According to r²SCAN, monoclinic Pb5 Sr1 Te6 (C2/m) (ε_biax = +3% in the (001) plane) has a directionally averaged hole effective mass (harmonic mean) of 0.201 m₀, a strain energy per atom of 10.81 meV atom⁻¹ and an average in-plane stress (σxx + σyy)/2 (tensile > 0) of 1.606 GPa. According to r²SCAN+rVV10, triclinic C₁₈H₁₀Cl₂ (P1̄) has a directionally averaged hole effective mass (harmonic mean) of 3.175 m₀. At the HSE level, alpha-NiMoO4 (C2/m) (+2.4% biaxial strain in the (001) plane, other dimensions held) shows a directionally averaged hole effective mass (harmonic mean) of 1.443 m₀, a largest on-site spin moment of 1.762 Bohr magnetons, a strain energy per atom of 11.44 meV atom⁻¹ and an average in-plane stress (σxx + σyy)/2 (tensile > 0) of 5.801 GPa. Experiment gives unstrained NiMoO4 (C2/m) an ordered moment of 1.62 μB (for Ni, 1.5 K, neutron powder diffraction). According to rev-vdW-DF2, monoclinic H3 Li1 O2 (C2/m) (ε_biax = +1.5% in the (001) plane) (remark: doubtful) has a directionally averaged hole effective mass (harmonic mean) of 3.490 m₀. According to PBEsol+D3, Mg2Hg2S3Se (R3m) has a directionally averaged hole effective mass (harmonic mean) of 0.242 m₀. According to DFT-LDA, a sheet of CrPS3Te (C2/m) (1 layer) (remark: doubtful) has a directionally averaged hole effective mass (harmonic mean) of 2.433 m₀. According to GGA-PBEsol, rhombohedral In2 N5 Sc3 (R3m) has a directionally averaged hole effective mass (harmonic mean) of 0.466 m₀. According to GGA-PBEsol, rhombohedral Au1 K5 P2 (R3̄m) (remark: doubtful) has a directionally averaged hole effective mass (harmonic mean) of 2.198 m₀.